Task: estimate the DFT (PBEsol) result for Ti2In (space group P63/mmc).
Answer: entropy at 298.15 K 100.53 J/(mol K)

Task: estimate the PBEsol+DMFT result for SnAuNi (space group I4/mmm).
Answer: γ$_{el}$ 6.234 mJ/(mol K²)

Task: estimate the PBEsol+DMFT result for Ni$_2$SrAs$_2$ (space group I4/mmm).
Answer: γ$_{el}$ 9.285 mJ/(mol K²)
Measurements on Ni2SrAs2 (I4/mmm) find a Sommerfeld coefficient of 8.7 mJ/(mol K²) (from 0.7 to 3 K, from the heat capacity, on a single crystal).

Q: What does harmonic phonons in HSE06 (as a correction to r2SCAN's, with PBEsol+U's Born charges) give for TiMnSr$_4$O$_8$ (space group Cmmm)?
A: The HSE06 vibrational entropy S$_{vib}$ at 298 K is 300 J/(mol K), the heat capacity at 298 K in the harmonic approximation (HSE06) is 283 J/(mol K), the HSE06 ratio of the top to the bottom of the first phonon gap (1 if gapless) is 1, the highest Γ-point phonon frequency without LO-TO splitting (HSE06) is 818 cm^-1, the HSE06 most negative phonon frequency (0 if no imaginary modes) is 0 cm^-1 and the lowest HSE06 optical phonon frequency at Γ (negative if imaginary) is 119 cm^-1.

Q: What does DFT (r2SCAN) give for La6Mg23N (space group Fm-3m)?
A: The convex hull distance ΔE$_{hull}$ is 0.0 meV per atom, the E$_{coh}$ per atom is 2.48 eV atom⁻¹, the density of states at the Fermi level is 0.61 per eV per atom, the Sommerfeld constant without mass enhancement is 43.2 mJ/(mol K²) and the density ρ is 3.07 g/cm3.

Task: estimate the PET-OMAD-S (machine-learned potential) result for LuRbSe$_2$ (space group R$\bar{3}$m).
Answer: entropy at 298.15 K 172.44 J/(mol K)

Q: What does DFT (r2SCAN) give for Ni$_3$La$_4$Ge$_{12}$ (space group Pmm2)?
A: The convex hull distance ΔE$_{hull}$ is 37 meV per atom, the E$_{coh}$ per atom is 4.61 eV atom⁻¹, the density of states at the Fermi level is 0.29 per eV per atom, the Sommerfeld constant without mass enhancement is 12.9 mJ/(mol K²) and the density ρ is 6.92 g/cm3.

Task: estimate the DFT (r2SCAN) result for Ni$_{15}$Mg$_2$La$_2$ (space group R$\bar{3}$m).
Answer: convex hull distance ΔE$_{hull}$ 53 meV per atom, E$_{coh}$ per atom 4.42 eV atom⁻¹, density of states at the Fermi level 0.82 per eV per atom, Sommerfeld constant without mass enhancement 36.9 mJ/(mol K²) and density ρ 7.95 g/cm3

Task: estimate the PBEsol+DMFT result for TaNbVSi6 (space group P2).
Answer: γ$_{el}$ 11.079 mJ/(mol K²)

Task: estimate the DFT (r2SCAN) result for C14 Laves phase Ru$_2$Sm.
Answer: molar heat capacity at constant volume at 50 K 30.6 J/(mol K), molar heat capacity at constant volume at 100 K 56.7 J/(mol K), molar heat capacity at constant volume at 200 K 69.6 J/(mol K), molar heat capacity at constant volume at 298 K 72.3 J/(mol K), molar heat capacity at constant volume at 600 K 74.1 J/(mol K) and molar heat capacity at constant volume at 1000 K 74.7 J/(mol K)

Q: What does r2SCAN+rVV10 give for Sr2Bi3 (space group Pnna)?
A: The convex hull distance ΔE$_{hull}$ is 0.0 meV per atom, the E$_{coh}$ per atom is 3.16 eV atom⁻¹, the density of states at the Fermi level is 0.26 per eV per atom, the Sommerfeld constant without mass enhancement is 3.10 mJ/(mol K²), the density ρ is 7.60 g/cm3 and the formation energy E$_f$ calculated with spin–orbit coupling (SOC) is -0.850 eV atom⁻¹.

Q: What does DFT (r2SCAN) give for Pd$_4$ZrHf$_2$Sb$_4$ (space group I$\bar{4}$2m)?
A: The molar heat capacity at constant volume at 50 K is 94 J/(mol K), the molar heat capacity at constant volume at 100 K is 195 J/(mol K), the molar heat capacity at constant volume at 200 K is 250 J/(mol K), the molar heat capacity at constant volume at 298 K is 263 J/(mol K), the molar heat capacity at constant volume at 600 K is 272 J/(mol K) and the molar heat capacity at constant volume at 1000 K is 273 J/(mol K).

Q: What does PBEsol+DMFT give for V$_2$Sr$_3$O$_6$ (space group I4/mmm)?
A: The γ$_{el}$ is 162.5 mJ/(mol K²).

Task: estimate the DFT (r2SCAN) result for AgPtY$_2$ (space group Fm$\bar{3}$m).
Answer: frequency of the lowest Γ-point optical mode (negative values denote imaginary frequencies) 51.55 cm^-1, orientation-averaged linear thermal expansion coefficient α$_L$(300 K) 13.59 ppm/K, Grüneisen constant γ at 300 K 2.128, heat capacity C$_p$ at 300 K 101.84 J/(mol K) and entropy at 298.15 K 189.68 J/(mol K)

Task: estimate the r2SCAN, harmonic result for Ni$_3$FeB$_2$ (space group Fmm2).
Answer: upper-to-lower edge frequency ratio of the lowest phonon band gap (r2SCAN, 1 if no gap) 1.08, zero-point energy (r2SCAN) 54.4 meV per atom, r2SCAN vibrational entropy at 298 K 128.4 J/(mol K) and harmonic vibrational heat capacity per unit volume at 298 K calculated with r2SCAN 3.96 MJ/(m³·K)

Q: What does PET-OMAD-S (machine-learned potential) give for CuGe$_2$P$_3$ (space group Imm2)?
A: The frequency of the lowest Γ-point optical mode (negative values denote imaginary frequencies) is 84.73 cm^-1, the orientation-averaged linear thermal expansion coefficient α$_L$(300 K) is 5.512 ppm/K, the Grüneisen constant γ at 300 K is 0.749, the heat capacity C$_p$ at 300 K is 132.36 J/(mol K) and the entropy at 298.15 K is 166.26 J/(mol K).
Experiment gives CuGe2P3 (E1, F-43m) a linear thermal expansion coefficient of 8.21 10⁻⁶/K. Experiment gives CuGe2P3 (phase not stated) a heat capacity of 130 J/(mol K) (300 K).

Task: estimate the PBEsol+DMFT result for VWGe4 (space group P4/mmm).
Answer: γ$_{el}$ 6.126 mJ/(mol K²)

Q: What does DFT (r2SCAN) give for MoZr$_6$Te$_2$ (space group P$\bar{6}$2m)?
A: The convex hull distance ΔE$_{hull}$ is 41 meV per atom, the E$_{coh}$ per atom is 5.41 eV atom⁻¹, the density of states at the Fermi level is 0.84 per eV per atom, the Sommerfeld constant without mass enhancement is 17.91 mJ/(mol K²), the density ρ is 7.54 g/cm3 and the formation energy E$_f$ calculated with spin–orbit coupling (SOC) is -0.484 eV atom⁻¹.

Task: estimate the DFT (r2SCAN) result for Ga$_3$AuZr$_2$ (space group Cm).
Answer: convex hull distance ΔE$_{hull}$ 16 meV per atom, E$_{coh}$ per atom 4.53 eV atom⁻¹, density of states at the Fermi level 0.39 per eV per atom, Sommerfeld constant without mass enhancement 5.58 mJ/(mol K²), density ρ 9.12 g/cm3 and formation energy E$_f$ calculated with spin–orbit coupling (SOC) -0.661 eV atom⁻¹

Task: estimate the PBEsol+DMFT result for the (010) surface plane of TiTa$_4$C$_5$ (space group Immm) (4.4 Å slab).
Answer: γ$_{el}$ 9.76 mJ/(mol K²)

Q: What does DFT (r2SCAN) give for AlKF$_4$ (space group P2$_1$/m)?
A: The vibrational entropy at 50 K is 10.2 J/(mol K), the vibrational entropy at 100 K is 35.4 J/(mol K), the vibrational entropy at 200 K is 89.4 J/(mol K), the vibrational entropy at 298 K is 133.2 J/(mol K), the vibrational entropy at 600 K is 225.6 J/(mol K) and the vibrational entropy at 1000 K is 299.4 J/(mol K).

Q: What does PET-OMAD-S (machine-learned potential) give for NiMoTi$_2$ (space group P4/mmm)?
A: The frequency of the lowest Γ-point optical mode (negative values denote imaginary frequencies) is 139.4 cm^-1, the orientation-averaged linear thermal expansion coefficient α$_L$(300 K) is 8.916 ppm/K, the α$_{⊥c}$(300 K) is 12.48 ppm/K, the linear expansion coefficient α$_{∥c}$ at 300 K is 1.784 ppm/K, the Grüneisen constant γ at 300 K is 1.593 and the heat capacity C$_p$ at 300 K is 94.00 J/(mol K).

Q: What does DFT (r2SCAN) give for CuPd$_2$Co (space group R$\bar{3}$m)?
A: The convex hull distance ΔE$_{hull}$ is 90 meV per atom, the E$_{coh}$ per atom is 4.19 eV atom⁻¹, the density of states at the Fermi level is 0.85 per eV per atom, the Sommerfeld constant without mass enhancement is 8.04 mJ/(mol K²) and the density ρ is 10.47 g/cm3.

Task: estimate the PBEsol+DMFT result for Sc2TiPd3 (space group Cmmm).
Answer: γ$_{el}$ 13.410 mJ/(mol K²)